Calculations on CuAu-ordered InGaSb2 (P-4m2) with PET-OMAD-S (machine-learned potential) yield a softest optical mode frequency at q = 0 (negative if unstable) of 44.15 1/cm, a coefficient of linear expansion at room temperature averaged over the three principal axes of 1.855 10⁻⁶/K, an average Grüneisen parameter at room temperature of 0.189, a C$_p$ at room temperature of 96.16 J/(mol K) and a third-law entropy at 298.15 K of 168.36 J/(mol K).
Measurements on V3Ge (Pm-3n) find a standard entropy of 114.4 J/(mol K) (cubic, 298 K). With PET-OMAD-S (machine-learned potential), we obtain for A15 V$_3$Ge a softest optical mode frequency at q = 0 (negative if unstable) of 136.5 1/cm, a coefficient of linear expansion at room temperature averaged over the three principal axes of 10.24 10⁻⁶/K, an average Grüneisen parameter at room temperature of 1.821, a C$_p$ at room temperature of 93.60 J/(mol K) and a third-law entropy at 298.15 K of 110.84 J/(mol K).
Calculations on CoSbS (P2$_1$3) with PET-OMAD-S (machine-learned potential) yield a softest optical mode frequency at q = 0 (negative if unstable) of 109.9 1/cm, a coefficient of linear expansion at room temperature averaged over the three principal axes of 8.961 10⁻⁶/K, an average Grüneisen parameter at room temperature of 1.467, a C$_p$ at room temperature of 67.89 J/(mol K) and a third-law entropy at 298.15 K of 77.70 J/(mol K).
Calculations on In$_2$PSb (P$\bar{4}$m2) with PET-OMAD-S (machine-learned potential) yield a softest optical mode frequency at q = 0 (negative if unstable) of 49.19 1/cm, a coefficient of linear expansion at room temperature averaged over the three principal axes of 6.644 10⁻⁶/K, an average Grüneisen parameter at room temperature of 0.776, a C$_p$ at room temperature of 94.56 J/(mol K) and a third-law entropy at 298.15 K of 155.44 J/(mol K).
In experiments on Bi (R-3m) at ambient pressure, the Grüneisen parameter is 1.1 and the heat capacity is 25.5 J/(mol K) (298.15 K, evaluated compilation). In experiments on Bi (rhombohedral, R-3m) at ambient pressure, the standard entropy is 13.56 cal/(mol K). In experiments on Bi (α-As type, R-3m) at ambient pressure, the linear thermal expansion coefficient is 13.4 10⁻⁶/K. With PET-OMAD-S (machine-learned potential), we obtain for rhombohedral Bi (R-3m) (at 2 GPa) a softest optical mode frequency at q = 0 (negative if unstable) of 55.25 1/cm, a coefficient of linear expansion at room temperature averaged over the three principal axes of 7.158 10⁻⁶/K, an average Grüneisen parameter at room temperature of 0.761, a C$_p$ at room temperature of 24.77 J/(mol K) and a third-law entropy at 298.15 K of 53.83 J/(mol K).
Calculations on B11 TiAg with PET-OMAD-S (machine-learned potential) yield a softest optical mode frequency at q = 0 (negative if unstable) of 92.02 1/cm, a coefficient of linear expansion at room temperature averaged over the three principal axes of 13.78 10⁻⁶/K, an average Grüneisen parameter at room temperature of 1.936, a C$_p$ at room temperature of 48.26 J/(mol K) and a third-law entropy at 298.15 K of 68.58 J/(mol K).
With PBEsol, we obtain for chalcopyrite CuAlSe$_2$ (I$\bar{4}$2d) a softest optical mode frequency at q = 0 (negative if unstable) of 62.24 1/cm, a coefficient of linear expansion at room temperature averaged over the three principal axes of 6.405 10⁻⁶/K, an average Grüneisen parameter at room temperature of 0.793, a C$_p$ at room temperature of 92.20 J/(mol K) and a third-law entropy at 298.15 K of 134.20 J/(mol K).
With PET-OMAD-S (machine-learned potential), we obtain for TiPtSi (F$\bar{4}$3m) a softest optical mode frequency at q = 0 (negative if unstable) of 254.4 1/cm, a coefficient of linear expansion at room temperature averaged over the three principal axes of 6.437 10⁻⁶/K, an average Grüneisen parameter at room temperature of 1.522, a C$_p$ at room temperature of 67.20 J/(mol K) and a third-law entropy at 298.15 K of 80.10 J/(mol K).
Calculations on delafossite CuGaO2 (R-3m) (at 5 GPa) with PBEsol yield a softest optical mode frequency at q = 0 (negative if unstable) of 126.5 1/cm, a coefficient of linear expansion at room temperature averaged over the three principal axes of 5.894 10⁻⁶/K, a basal-plane linear expansion coefficient α$_⊥$ at room temperature of 8.289 10⁻⁶/K, a c-axis coefficient of thermal expansion (CTE) at room temperature of 1.105 10⁻⁶/K, an average Grüneisen parameter at room temperature of 1.057 and a C$_p$ at room temperature of 76.80 J/(mol K).
Calculations on SrZn5 (P6/mmm) with PET-OMAD-S (machine-learned potential) yield a softest optical mode frequency at q = 0 (negative if unstable) of 91.51 1/cm, a coefficient of linear expansion at room temperature averaged over the three principal axes of 22.78 10⁻⁶/K, a basal-plane linear expansion coefficient α$_⊥$ at room temperature of 26.24 10⁻⁶/K, a c-axis coefficient of thermal expansion (CTE) at room temperature of 15.85 10⁻⁶/K, an average Grüneisen parameter at room temperature of 1.890 and a C$_p$ at room temperature of 150.60 J/(mol K).
Calculations on cubic perovskite ScRh$_3$B with PET-OMAD-S (machine-learned potential) yield a softest optical mode frequency at q = 0 (negative if unstable) of 133.7 1/cm, a coefficient of linear expansion at room temperature averaged over the three principal axes of 8.557 10⁻⁶/K, an average Grüneisen parameter at room temperature of 1.958, a C$_p$ at room temperature of 108.30 J/(mol K) and a third-law entropy at 298.15 K of 140.05 J/(mol K).
With PET-OMAD-S (machine-learned potential), we obtain for VCoSi (F$\bar{4}$3m) a softest optical mode frequency at q = 0 (negative if unstable) of 314.7 1/cm, a coefficient of linear expansion at room temperature averaged over the three principal axes of 6.057 10⁻⁶/K, an average Grüneisen parameter at room temperature of 1.311, a C$_p$ at room temperature of 63.93 J/(mol K) and a third-law entropy at 298.15 K of 60.60 J/(mol K).